First-principles data

Task: estimate the MS2 result for α-Ti₃AlC₂ (remark: without LO-TO splitting).
Answer: highest zone-center phonon 677 cm-1
Experiment gives it a highest zone-centre phonon of 663 cm⁻¹ (by Raman scattering).

Q: What does r2SCAN+U shifted to the HSE06 gap give for Al3CrO6 (Pc)?
A: The onset of direct absorption at 1 per μm is 5.42 eV, the calculated onset above band gap is 0.13 eV, the onset of direct absorption at 10 per μm is 5.46 eV, the direct absorption at 589 nm is 0.00 per μm and the efficiency of an ideal solar cell 0.5 μm thick by direct absorption is 0.0 %.

Task: estimate the DFT-r2SCAN result for Cu5Au2Si (I4/mmm).
Answer: field gradient Vzz (Si) 0.98 ×10²¹ V/m² and field gradient's asymmetry (Si) 0.00

Q: What does DFT-r2SCAN give for Ti₃GeO (Cmcm)?
A: The permittivity at 633 nm (ε1) is -1.0 and the permittivity at 633 nm (ε2) is 21.

Q: What does DFT-PBEsol give for WZ AlAs?
A: The lowest optical phonon at the zone centre (negative if imaginary) is 67.03 cm⁻¹, the mean electronic relative permittivity is 9.530 and the long-wavelength refractive index (mean over directions) is 3.087.
In the lab, AlAs (F-43m) shows an electronic permittivity of 8.16. In the lab, AlAs (zincblende, F-43m) shows a refractive index of 3.3 (about 540-590 nm where possible).

Q: What does DFT-PBEsol give for Heᵢ (q = 0) in MnAu₂ (Pnma) (periodic cell with 24 atoms)?
A: The density of states within about 0.4 eV of the Fermi level is 0.511 states/eV per atom, the spin polarisation near the Fermi level is 0.96 %, the net spin moment of the cell is 0.155 μB and the largest spin moment on one atom is 3.923 μB.

Q: What does DFT-r2SCAN give for La₂MgGaS₅ (Cmc2₁)?
A: The calculated band gap is 0.00 eV.

Q: What does PBEsol+SOC give for PdAu2Zn2 (R-3m)?
A: The plasma energy is 6.6 eV, the root mean square Fermi speed is 1.10 ×10⁶ m/s, the coupling weighted logarithmic mean phonon energy is 7.1 meV, the coupling weighted root mean square phonon energy is 11 meV, the lambda times mean square phonon energy is 35 meV² and the phonon energy below which half of lambda lies is 7.0 meV.

Q: What does DFT-r2SCAN give for CdZnS₂ (P3m1) (remark: signs depend on the cell's orientation)?
A: The piezoelectric strain coefficient (d15) is -9.0 pC/N, the piezoelectric strain coefficient (d22) is 5.1 pC/N, the piezoelectric strain coefficient (d31) is -2.4 pC/N and the piezoelectric strain coefficient (d33) is 3.8 pC/N.

Task: estimate the DFT-r2SCAN result for BaPdPtSn₂ (P4/nmm).
Answer: states at Fermi level with spin-orbit coupling 0.50 per eV per atom

Task: estimate the r2SCAN+rVV10 result for PbCl₂ (101) covered by AgInSe₂ (110).
Answer: work of separation 0.49 J/m², shortest distance across 2.57 Å and interface dipole 0.53 eV

Q: What does DFT-r2SCAN give for the Cu₂Te₂Se (11̄1) surface (P1̄)?
A: The work function is 4.87 eV.

Task: estimate the r2SCAN with HSE06 band edges result for Zr_Sc in B-type Sc₂O₃ (4i site, fractional coordinates 0.14, 0, 0.49, growth regime where this defect forms most readily) (remark: further charges may be stable).
Answer: formation energy with Fermi level at valence band top (charge +1) -4.08 eV, formation energy with Fermi level at valence band top (charge 0) 0.48 eV and formation energy with Fermi level at valence band top (charge -1) 6.22 eV

Task: estimate the DFT-r2SCAN result for Ti4AlN2 (Cmcm).
Answer: states at the Fermi level 0.46 per eV per atom

Task: estimate the DFT-HSE06 result for V_Si in BaCa₂MgSi₂O₈ (P3̄).
Answer: transition level above valence band (0/-1) 3.00 eV, transition level below conduction band (0/-1) 3.93 eV, transition level above valence band (-3/-4) 3.45 eV and transition level below conduction band (-3/-4) 3.48 eV

Task: estimate the r2SCAN+rVV10 result for La₄NSe₂S (P2/m).
Answer: daylight through a 10 nm film 82 %, width of hyperbolic range 0.00 eV and mean interband ε2 from 800 to 2500 nm 24

Task: estimate the MACE-MPA-0 (machine-learned potential) result for HfNb₂Mo₃ (Cmmm).
Answer: formation energy -0.07 eV/atom

Task: estimate the r2SCAN+SOC result for n-type carriers in Sr₂Sb₂O₇ weberite.
Answer: Seebeck coefficient at 600 K (doping 1e+18 per cm³) -444 μV/K, Seebeck coefficient at 600 K (doping 1e+19 per cm³) -251 μV/K and Seebeck coefficient at 600 K (doping 1e+20 per cm³) -92 μV/K

Q: What does DFT-r2SCAN give for K5La4Si4O16F (I-4)?
A: The energy above hull is 0.0 meV/atom, the cohesive energy is 6.02 eV/atom and the density is 4.36 g/cm³.

Q: What does DFT-PBEsol give for CaZnHgF₆ (Imm2)?
A: The lowest optical phonon at the zone centre (negative if imaginary) is -57.30 cm⁻¹, the mean electronic relative permittivity is 2.968 and the long-wavelength refractive index (mean over directions) is 1.723.

Task: estimate the DFT-r2SCAN result for Li4PbGeO6 (C2).
Answer: nearest neighbours (Ge–O) 1.91 Å, nearest neighbours (Li–O) 1.99 Å and nearest neighbours (Pb–O) 2.15 Å

Q: What does r2SCAN+rVV10 with HSE06 band edges give for Mg₂Si (111)/GeSb₂Te₄ (0001), fit 2?
A: The valence offset (film less substrate) is 0.380 eV and the conduction offset (film less substrate) is 0.690 eV.

Task: estimate the r2SCANh result for LiLaW₂O₈ (P1̄).
Answer: electronic permittivity 3.75, lowest optical vibration at Γ 71 cm⁻¹ and highest vibration at Γ, with the longitudinal shift 984 cm⁻¹

Task: estimate the DFT-r2SCAN result for K2H4CoTe2O10 (P-1).
Answer: largest spin moment on one atom 0.820 μB and median energy of the optical transitions 2.408 eV

Task: estimate the DFT-PBEsol result for In₄P₃Sb (Pmm2).
Answer: lowest optical phonon at the zone centre (negative if imaginary) 42.10 cm⁻¹

Q: What does DFT-HSE06 give for V_O in RbLaW₂O₈ (C2/m) (crystallographic site 4i, (x, y, z) = (0.49, 0, 0.65))?
A: The transition level above valence band (+2/+1) is 3.08 eV, the transition level below conduction band (+2/+1) is 2.12 eV, the transition level above valence band (+1/0) is 3.35 eV, the transition level below conduction band (+1/0) is 1.85 eV, the transition level above valence band (0/-1) is 4.65 eV and the transition level below conduction band (0/-1) is 0.54 eV.

Task: estimate the DFT-HSE06 result for ZrGeO₄ (I4₁/amd).
Answer: calculated band gap 6.31 eV

Q: What does DFT-r2SCAN give for Sr₂MnGaS₅ (P1)?
A: The electrons per atom (filled shells, Mn 3d) is 5.3, the band centre from the valence band top (filled shells, Mn 3d) is -2.99 eV, the electrons per atom (filled shells, Ga 4s) is 1.0, the band centre from the valence band top (filled shells, Ga 4s) is -7.98 eV, the electrons per atom (filled shells, Ga 4p) is 1.7 and the electrons per atom (filled shells, S 3p) is 5.0.

Q: What does r2SCAN+U give for BaV3O8 (P-1)?
A: The mean on site force constant (Ba) is 54 N/m, the mean on site force constant (V) is 608 N/m and the mean on site force constant (O) is 235 N/m.

Task: estimate the DFT-r2SCAN result for Nb₄InC₂Bi (P6̄m2).
Answer: reflectance (450 nm) 52 %, reflectance (550 nm) 52 %, reflectance (633 nm) 55 % and reflectance (650 nm) 56 %

Q: What does DFT-PBEsol give for CuGeAsSe (R3m)?
A: The volume is 21.4 Å³/atom.

Q: What does DFT-r2SCAN give for MgZrPd₂Sb₂ (I4̄2d) (at a temperature of 600 K)?
A: The median free path (heat carriers) is 36 nm, the median speed (heat carriers) is 2.4 km/s and the median lifetime (heat carriers) is 12 ps.